DFT results

zinc-blende AlN, -1% uniaxial deformation along [110] / optB88-vdW / average volume per atom: 11 Å³ per atom [observed: unstrained AlN (P63mc): volume = 10.43 Å³/atom (diffraction)]
trigonal Au3 Cs1 Se2 (space group P-3m1) / rev-vdW-DF2 / net spin moment: 0.0 μ_B/atom
cristobalite-type GeO₂ (space group P4₁2₁2), (101) facet, 8.2 Å thick layer / optB86b-vdW / surface ionization potential (IP): 8.7 eV
La3Pt2Si3 (space group Cmcm) / r²SCAN / interband ε_2 at 3 eV: 11 / interband ε_2 at 5 eV: 8.9
TiGeO4 (space group Cmmm), Al on Ti's site / r2SCAN with HSE06 band edges (remark: further charges may be stable) / acceptor ionization energy (0/1-): 0.41 eV / (0/1-) thermodynamic transition level below the conduction band edge: 2.49 eV
rhombohedral Al2 As1 Ga4 N3 P2 (space group R3), +2.4% biaxial strain parallel to (0001) / BLYP / density of states within about 0.4 eV of the Fermi energy: 0.077 states/eV per atom
orthorhombic Al1 As2 Na3 (space group Ibam) / r²SCAN / F_vib including zero-point energy at 50 K: 30 meV atom⁻¹ / F_vib including zero-point energy at 100 K: 25 meV atom⁻¹ / F_vib including zero-point energy at 200 K: 5 meV atom⁻¹ / F_vib including zero-point energy at 298 K: -26 meV atom⁻¹ / F_vib including zero-point energy at 600 K: -166 meV atom⁻¹ / F_vib including zero-point energy at 1000 K: -409 meV atom⁻¹
orthorhombic Fr2 S3 Zr1 (space group Cmcm) / HSE / calculated smallest direct band-gap energy E_g,dir: 2.76 eV / bandgap calculated with spin–orbit coupling (SOC): 2.76 eV / calculated direct band gap with SOC: 2.76 eV